First-principles data

As measured, NiSe (P63/mmc) has a volume of 15.51 Å³/atom (diffraction). Within r2SCAN+rVV10, hexagonal nickel selenide (space group P63/mmc) is found to have an atomic volume of 16 Å³ per atom.
Within r2SCAN+rVV10, amorphous Sn52In48 oxide (remark: a learned potential made the glass) is found to have an ε∞ of 4.34 and a static dielectric constant κ of 15.0.
Within r2SCAN+rVV10, SrYAgTe2S (space group Cmcm) (calculated at 300 K) is found to have a lattice contribution to the thermal conductivity parallel to a of 2.3 W/(m·K), a phonon thermal conductivity along b of 1.4 W/(m·K) and a c-axis lattice thermal conductivity of 1.5 W/(m·K).
Within r2SCAN+rVV10, SrCa2ZnSe4 (space group Cmcm) is found to have a nearest-neighbour Zn–Se distance of 2.42 angstrom, a nearest-neighbour Ca–Se distance of 2.85 angstrom and a nearest-neighbour Sr–Se distance of 3.16 angstrom.
Mn6GaGe (space group P-6m2) was studied in DFT (r2SCAN), where its m(Ga) equals -0.07 Bohr magnetons and its m(Ge) equals -0.07 Bohr magnetons.
Within r2SCAN with HSE06 band edges, the N_i defect in GaAl2N3 (space group Cm) (remark: further charges may be stable) is found to have a trap depth Ec − Et (3+/2+) of 4.28 eV, a trap depth Ec − Et (2+/+) of 4.14 eV, a trap level Et − Ev (0/-) of 3.07 eV and a trap depth Ec − Et (0/-) of 1.61 eV.
Rb2Y2Al2OS6 (space group P-31m) was studied in DFT (r2SCAN), where its magnetization M equals 0.0 Bohr magnetons per atom.
Within r2SCAN+rVV10 with HSE06 band edges, the Sn_i defect in TiSnO3 (space group P21/m) (remark: further charges may be stable) is found to have a trap level Et − Ev (4+/2+) of 1.05 eV, a trap depth Ec − Et (4+/2+) of 2.03 eV, a trap level Et − Ev (2+/+) of 1.87 eV, a trap depth Ec − Et (2+/+) of 1.21 eV, a trap level Et − Ev (+/0) of 2.22 eV and a trap depth Ec − Et (+/0) of 0.86 eV.
Within DFT (r2SCAN), Sc3AgAu (space group Cmcm) (remark: metallic, and in good metals electrons carry most of the heat) is found to have a Pugh's ductility index (B/G) of 2.42, a longitudinal speed of sound of 4.35 km s⁻¹, a S-wave velocity VS of 2.25 km s⁻¹, a Debye velocity of 2.52 km s⁻¹, a Debye characteristic temperature of 273 K and a κ_min of 0.65 W/(m·K).
Cu3Ag (space group Cmmm) was studied in DFT (r2SCAN), where its 3d orbital population per Cu atom (occupied states) equals 9.8, its barycentre of the filled part of the Cu 3d band referenced to the Fermi energy equals -2.78 eV, its 4d orbital population per Ag atom (occupied states) equals 9.8 and its barycentre of the filled part of the Ag 4d band referenced to the Fermi energy equals -5.32 eV.
Within DFT (PBEsol), RuPtP (space group F-43m) is found to have an atomic volume of 14 Å³ per atom.
Within r2SCAN+rVV10, P6/mmm YGa2(11-20) on Pbam Pb3O4(110) is found to have a smallest cross-interface atomic separation of 1.85 angstrom and a dipole potential step across the interface of 0.49 eV.
Fe2CoNi8 (space group C2/m) was studied in DFT (r2SCAN), where its Fe 3d projected DOS at the Fermi level (states/eV per Fe atom) equals 0.51, its Co 3d projected DOS at the Fermi level (states/eV per Co atom) equals 0.54 and its Ni 3d projected DOS at the Fermi level (states/eV per Ni atom) equals 0.77.
niocalite Ca7NbSi4O17F was studied in DFT (r2SCAN) (remark: signs depend on the cell's orientation), where its piezoelectric coefficient d31 equals 0.4 pC/N, its piezoelectric coefficient d32 equals -1.4 pC/N, its piezoelectric coefficient d33 equals 2.2 pC/N and its piezoelectric coefficient d35 equals -0.3 pC/N.
Within r2SCAN with spin–orbit coupling, electrons in Rb2ScSi4O10F (space group I4/m) is found to have a maximum power factor per unit relaxation time (PF/τ) at 300 K of 3.8 ×10¹⁰ W/(m K² s), a maximum power factor per unit relaxation time (PF/τ) at 600 K of 9.4 ×10¹⁰ W/(m K² s) and a maximum power factor per unit relaxation time (PF/τ) at 900 K of 15 ×10¹⁰ W/(m K² s).
Within PET-MAD-S 1.6 (machine-learned potential), In2Cu3SnSb3 (space group Cm) (uniaxial ε_[010] = +3%, ε⊥ = 0) is found to have a strain energy per atom of 4.905 meV/atom and an applied uniaxial stress (σ > 0 for tension) of 2.228 GPa.
Within r2SCAN shifted to the HSE06 gap, AgPdAuF6 (space group P42nm) is found to have an ordinary-ray index of refraction at a wavelength of 589 nm of 2.01 and an index of refraction for c-polarized light (589 nm) of 3.17.
Within r2SCAN with spin-orbit coupling, self-consistent, W2Fe3Ge (space group P63/mmc) is found to have a MAE per unit volume K in r2SCAN with self-consistent spin-orbit coupling of -15.20 MJ/m³ and a MAE per magnetic atom (r2SCAN, self-consistent) of -2.453 meV.
Within LAK, filled skutterudite PrFe4P12 is found to have a ΔHf of -0.3 eV/atom.
Ag2MnCO2F6 (space group P-1) (start: HSE06) was studied in DFT (HSE06), where its HSE06 generalized Kohn–Sham gap underlying the G₀W₀ calculation equals 3.59 eV.
Within DFT (r2SCAN), La2Co2Ge2C (001) (space group C2/m) is found to have a work function of 2.5 eV.
Within r2SCAN with spin–orbit coupling, Sc2S3 (space group C2/c) is found to have a Seebeck coefficient α at 900 K without doping of -322 μV/K.
Within DFT (r2SCAN), Ba5Ga4Se10 (110) (space group Fmm2) is found to have a γ_surf of 0.4 J m-2.
Within DFT (r2SCAN), MnHf2TaN5 (space group Cmcm) is found to have a ΔHf of -1.3 eV/atom.
Within r2SCAN+U, Bi3CoO6 (space group Cmc21) is found to have an average QTAIM charge of Bi of 1.95 e, an average QTAIM charge of Co of 1.56 e and an average QTAIM charge of O of -1.24 e.
As measured, unstrained V2O5 (Pmmn) has an electronic permittivity of 4 and a refractive index of 2.42. alpha-vanadium pentoxide (space group Pmmn) (+1% biaxial strain in (001), no Poisson relaxation) was studied in DFT (r2SCAN), where its softest optical mode frequency at q = 0 (negative if unstable) equals 67.05 cm⁻¹, its ⟨ε∞⟩ equals 5.006 and its mean long-wavelength refractive index equals 2.237.
Within DFT (PBEsol), In3SbSe2 (space group I4/mmm) (ε_[110] = +0.8%, uniaxial) is found to have a ⟨ε⊥⟩ of -0.173 %.
The H_i-Hf_Si complex in low quartz (silica) was studied in PBE0, where its trap level Et − Ev (+/-) equals 5.26 eV.
Within r2SCAN+U, a random alloy of V0.75Mn0.25O2 (space group Pnma) is found to have a mixing energy per atom (ΔE_mix) of -13.8 meV/atom, a ΔH_mix/[x(1 − x)] of -0.220 eV per shared site, a net spin magnetization of 0.50 Bohr magnetons per atom, a D_calc of 4.36 g/cc and a unit-cell volume increase over the Vegard value of 1.4 %.
TiTaNbAl5 (space group P4/mmm) was studied in DFT (PBEsol), where its elastic tensor component C33 equals 232.4 GPa, its elastic tensor component C44 equals 98.86 GPa and its Poisson's ratio νH in the Hill approximation equals 0.254.
Nb6InSn (space group Pm-3) was studied in DFT (PBEsol), where its softest optical mode frequency at q = 0 (negative if unstable) equals 39.44 cm⁻¹.
K2EuIO6 (space group Fm-3m) was studied in DFT (r2SCAN), where its 3p orbital population per K atom (occupied states) equals 6.0, its band center ε_3p − E_VBM of occupied K states equals -11.57 eV, its 5d orbital population per Eu atom (occupied states) equals 1.3, its band center ε_5d − E_VBM of occupied Eu states equals -3.17 eV, its 4f orbital population per Eu atom (occupied states) equals 6.2 and its band center ε_4f − E_VBM of occupied Eu states equals -1.10 eV.